Calculated properties

When Föppl-structure LiO (+1.5% biaxial strain in the (11-20) plane) is calculated with GGA-PBEsol (remark: without LO-TO splitting), the top zone-centre optical mode is 821 1/cm. Measurements on unstrained LiO (P63/mmc) find a highest zone-centre phonon of 790 cm⁻¹ (powder, Raman).
We ran GGA-PBEsol on AlPtLi2 [F-43m] (remark: without LO-TO splitting) and found that its top zone-centre optical mode is 447 1/cm.